Calculated properties

BaPt2 in Fd-3m was studied in DFT-r2SCAN, where its crystal density equals 13.73 g/cm³, its avg. NN distance r$_{NN}$ equals 2.988 angstrom, its unit-cell edge length a equals 7.991 angstrom and its mean Pt-site bond distance (CN = 6) equals 2.825 angstrom. Measurements on it find a = 7.92 Å (powder).
Within DFT-r2SCAN, Ti3MoN5 in C2/m is found to have a crystal density of 5.56 g/cm³, an atomisation energy per atom of 6.30 eV per atom and a DOS at the Fermi level of 0.18 per eV per atom.
Within r²SCAN+rVV10, amorphous Ge61Pb39 oxide (remark: a learned potential made the glass) is found to have a mass per unit volume of 5.824 g/cm³, an E of 38.648 GPa, an average coordination number of the cations of 4.494, an average bond distance of 2.090 angstrom and a formation energy of -1.639 eV per atom.
a-In–Ge–As–Se (9 at.% In, 10 at.% Ge, 29 at.% As and 52 at.% Se) was studied in r²SCAN+rVV10 (remark: a learned potential made the glass), where its mass per unit volume equals 4.682 g/cm³, its E equals 21.752 GPa, its mean coordination number equals 2.833, its average bond distance equals 2.499 angstrom and its formation energy equals -0.169 eV per atom.
GeO$_{8}$Sn$_{2}$Zn$_{2}$ in C2, monoclinic was studied in DFT-r2SCAN, where its crystal density equals 6.225 g/cm³, its avg. NN distance r$_{NN}$ equals 1.962 angstrom, its unit-cell edge length a equals 9.885 angstrom, its lattice constant b equals 5.945 angstrom, its c lattice constant equals 5.264 angstrom and its angle between the a and c axes of the conventional cell equals 101.2 deg.
a-NbAlO$_{x}$ (Nb:Al = 69:31) was studied in r²SCAN+rVV10 (remark: a learned potential made the glass), where its mass per unit volume equals 3.921 g/cm³, its E equals 75.190 GPa, its average coordination number of the cations equals 5.161, its average bond distance equals 1.911 angstrom and its formation energy equals -2.924 eV per atom.
Within r²SCAN+rVV10, Bi$_{2}$SrTe$_{4}$ in R$\bar{3}$m, rhombohedral is found to have a crystal density of 6.74 g/cm³, a formation energy with respect to competing phases of 39 meV atom⁻¹ and an atomisation energy per atom of 3.17 eV per atom.
Within r²SCAN+rVV10, amorphous B59La23Ti18 oxide (remark: a learned potential made the glass) is found to have a mass per unit volume of 3.941 g/cm³, an E of 79.367 GPa, an average coordination number of the cations of 4.739, an average bond distance of 1.971 angstrom and a formation energy of -3.027 eV per atom.
Within a learned potential, a-Mg-Si-O-N (cation ratio Mg:Si = 50:50, N/(N+O) = 0.12) is found to have a density (d) of 2.718 g/cm³, an atomic density of 81.527 atoms/nm³ and an average coordination number of the cations of 4.398.
Within DFT-HSE06, I$_{6}$K$_{2}$RbY in R$\bar{3}$, rhombohedral is found to have a crystal density of 3.320 g/cm³, an avg. NN distance r$_{NN}$ of 3.206 angstrom, a unit-cell edge length a of 9.020 angstrom, a c lattice constant of 21.60 angstrom, a Rb–neighbour distance averaged over the 6 closest atoms of 3.685 angstrom and a K–neighbour distance averaged over the 6 closest atoms of 3.608 angstrom.
La4P2Te in R-3m was studied in r²SCAN+rVV10, where its crystal density equals 5.54 g/cm³.
HLi$_{3}$O$_{5}$W in P6$_{3}$mc, hexagonal was studied in DFT-r2SCAN, where its crystal density equals 3.30 g/cm³, its formation energy with respect to competing phases equals 39 meV atom⁻¹ and its atomisation energy per atom equals 5.09 eV per atom.
TaSi metallic glass (atomic ratio Ta:Si = 80:20) was studied in DFT-r2SCAN (remark: a learned potential made the glass), where its volumetric mass density equals 14.3 g/cm³.
PrOBr in P4/nmm was studied in r²SCAN+rVV10, where its crystal density equals 6.33 g/cm³ and its formation energy with respect to competing phases equals -164 meV atom⁻¹.
CrH$_{6}$Mg$_{2}$ in C2/c, monoclinic was studied in DFT-r2SCAN, where its crystal density equals 2.27 g/cm³, its formation energy with respect to competing phases equals 39 meV atom⁻¹ and its atomisation energy per atom equals 2.48 eV per atom.
Within DFT-r2SCAN, C$_{4}$Nb$_{2}$SiTa in P3m1, trigonal (P3m1 ordered phase, 10% dissimilar pairs) is found to have a crystal density of 6.959 g/cm³, an avg. NN distance r$_{NN}$ of 2.014 angstrom, a unit-cell edge length a of 3.296 angstrom and a c lattice constant of 22.47 angstrom.
MoO$_{2}$Sn in P2/c, monoclinic was studied in r²SCAN+U+rVV10, where its crystal density equals 6.83 g/cm³.
Within DFT-r2SCAN, CrWO4 in Cmmm is found to have a crystal density of 7.92 g/cm³, a formation energy with respect to competing phases of 42 meV atom⁻¹ and an atomisation energy per atom of 6.11 eV per atom.
AlCs$_{24}$O$_{24}$Pr$_{7}$ in Cm, monoclinic was studied in r²SCAN0, where its crystal density equals 4.94 g/cm³ and its formation energy with respect to competing phases equals 70 meV atom⁻¹.
AsIrLaRuSi in P4mm, tetragonal (2/2 SL) was studied in DFT-r2SCAN, where its crystal density equals 9.795 g/cm³, its avg. NN distance r$_{NN}$ equals 2.567 angstrom, its unit-cell edge length a equals 4.183 angstrom, its c lattice constant equals 20.74 angstrom, its Ir–neighbour distance averaged over the 4 closest atoms equals 2.477 angstrom and its Ru–neighbour distance averaged over the 4 closest atoms equals 2.396 angstrom.
Within DFT-PBEsol, CdSeSn in R3m, rhombohedral is found to have a crystal density of 5.785 g/cm³, an avg. NN distance r$_{NN}$ of 2.754 angstrom, a unit-cell edge length a of 3.620 angstrom, a c lattice constant of 23.52 angstrom and a mean Cd-site bond distance (CN = 8) of 3.483 angstrom.
Within r²SCAN+U, CoO$_{4}$Sb in Cmmm, orthorhombic is found to have a crystal density of 6.68 g/cm³ and a ΔH$_{f}$ (incl. SOC) of -1.409 eV per atom.
Within r²SCAN+rVV10, amorphous silicon aluminum oxide (Al/(Si+Al) = 0.11) (remark: a learned potential made the glass) is found to have a mass per unit volume of 2.277 g/cm³, an E of 71.179 GPa, an average coordination number of the cations of 4.005, an average bond distance of 1.634 angstrom and a formation energy of -2.984 eV per atom.
amorphous Zr67Ir27Si6 was studied in DFT-r2SCAN (remark: a learned potential made the glass), where its mass per unit volume equals 9.387 g/cm³, its mean coordination number equals 12.25, its average bond distance equals 3.067 angstrom and its formation energy equals -0.592 eV per atom.